Calculations on V₄C₃ (space group C2/m, no. 12) with HSE06 yield a calculated band gap E_g of 0.0 eV.
Calculations on PbCeSi2O8 (space group I-4m2) with HSE06 yield a calculated minimum direct band gap of 2.23 eV.
With r2SCAN+rVV10, we obtain for GaAlS₃ (space group Cc, no. 9) a calculated minimum direct band gap of 2.83 eV.
With HSE06, we obtain for MgTeO₄ (space group I-4, no. 82) a mass per unit volume of 2.623 g/cm³, a ⟨d_NN⟩ of 1.820 angstrom, a lattice parameter a of 5.753 angstrom, a lattice parameter c of 8.261 angstrom and a ⟨d⟩ from the Te site to its 4 NNs of 1.796 angstrom.
Calculations on Pb₄CdSTe₄(11-20) surface (space group R-3m, no. 166) (8.8 Å slab) with vdW-DF2 yield a surface ionization energy of 5.1 eV.
Calculations on ordered Ba₀.₈Sr₀.₂O (space group I4/m, no. 87) with r2SCAN yield a bulk modulus of 78 GPa.
Calculations on Rb2NaLiTe2 (space group Ibam) with r2SCAN+rVV10 yield a m_e* of 0.26 m_0.
Calculations on SrCaMgP₂ (space group Cmc2₁, no. 36) with r2SCAN+rVV10 yield a Sr root mean square displacement (1D RMSD) at 298 K of 0.107 angstrom, a Ca root mean square displacement (1D RMSD) at 298 K of 0.096 angstrom, a Mg root mean square displacement (1D RMSD) at 298 K of 0.096 angstrom and a P root mean square displacement (1D RMSD) at 298 K of 0.092 angstrom.
With r2SCAN+rVV10, we obtain for LaPS₄ (space group P2₁/m, no. 11) an elastic stiffness constant C44 of 7.3 GPa, an elastic stiffness constant C55 of 12.7 GPa, an elastic stiffness constant C66 of 8.9 GPa, an elastic stiffness constant C15 of 4.2 GPa, an elastic stiffness constant C25 of -1.0 GPa and an elastic stiffness constant C35 of 0.5 GPa.
Calculations on Fe₃Rh₄Si (space group I4/mmm, no. 139) with r2SCAN yield an elastic stiffness constant C11 of 336 GPa, an elastic stiffness constant C12 of 150 GPa, an elastic stiffness constant C13 of 185 GPa, an elastic stiffness constant C33 of 269 GPa, an elastic stiffness constant C44 of 105 GPa and an elastic stiffness constant C66 of 113 GPa.
With r2SCAN, we obtain for amorphous Si₀.₅₉Sr₀.₂₈Al₀.₁₃OxNy (N/(N+O) = 0.21) (remark: a learned potential made the glass) a calculated E_g including tail states of 3.511 eV.
Calculations on WInO4 (space group Cmmm) (+3% biaxial strain in the (001) plane, other dimensions held) with HSE06 yield a softest optical mode frequency at q = 0 (negative if unstable) of 102.6 1/cm.
Calculations on holes in the valence band of NaB₃H₈ (space group Pmn2₁, no. 31) with r2SCAN+SOC yield a Seebeck coefficient (1e+18 cm⁻³ doping, 600 K) of 770 μV/K, a Seebeck coefficient (1e+19 cm⁻³ doping, 600 K) of 571 μV/K, a Seebeck coefficient (1e+20 cm⁻³ doping, 600 K) of 373 μV/K and a Seebeck coefficient (1e+21 cm⁻³ doping, 600 K) of 180 μV/K.
With r2SCAN, we obtain for Y₂AuSi (space group P2₁/m, no. 11) an unscreened Drude ħω_p of 2.99 eV, a minimum unscreened ħω_p over polarizations of 1.94 eV, an energy of the lowest plasmon mode of 13.76 eV, a total solar absorptance of an opaque surface of 50 %, a light transmittance τ_v of a 10 nm layer of 32 % and a spectral width of the hyperbolic regime of 0.00 eV.
With r2SCAN, we obtain for TaNb₂Zn (space group P4/mmm, no. 123) a real part ε_1 of the complex permittivity for 633 nm light of -3.0 and an absorptive part ε_2 of the complex permittivity for 633 nm light of 24.
With HSE06, we obtain for KSr₂TiCl₈ (space group P2/m, no. 10) a calculated minimum direct band gap of 2.80 eV.
Calculations on ZnBe₂Te₃ (space group Cc, no. 9) with r2SCAN yield a net magnetic moment μ of 0.0 Bohr magnetons per atom.
As measured, MgB2 (P6/mmm) has a formation enthalpy of -0.1923 eV/atom (calorimetry). With r2SCAN, we obtain for hexagonal MgB₂ a ΔH_f of -0.2 eV per atom.
Calculations on TiMoGe (space group Pnma, no. 62) with LDA yield a near-Fermi-level density of states (DOS, window half-width ≈ 0.4 eV) of 0.564 states/eV per atom.
Calculations on La₃Ni₄Ge₄ (space group Immm, no. 71) with r2SCAN yield a worst-axis ρ_0λ of 27.1 ×10⁻¹⁶ Ω m².
With r2SCAN, we obtain for Pd₈Al₂Sn (space group C2/m, no. 12) an elastic stiffness constant C46 of 5.8 GPa.
Calculations on CsK₂(O₂)₃ (space group P6/mmm, no. 191) with r2SCAN yield a net magnetic moment μ of 0.0 Bohr magnetons per atom.
With r2SCAN, we obtain for Mn₂FeZn (space group P4mm, no. 99) a Mn 3d PDOS at E_F (states/eV/Mn atom) of 0.49, a Fe 3d PDOS at E_F (states/eV/Fe atom) of 0.49 and a Zn 3d PDOS at E_F (states/eV/Zn atom) of 0.010.
With HSE06, we obtain for MgPbHg₂Te₄ (space group I-42m, no. 121) a calculated min. direct gap of 1.587 eV and a directionally averaged hole effective mass (harmonic mean) of 0.546 m_0.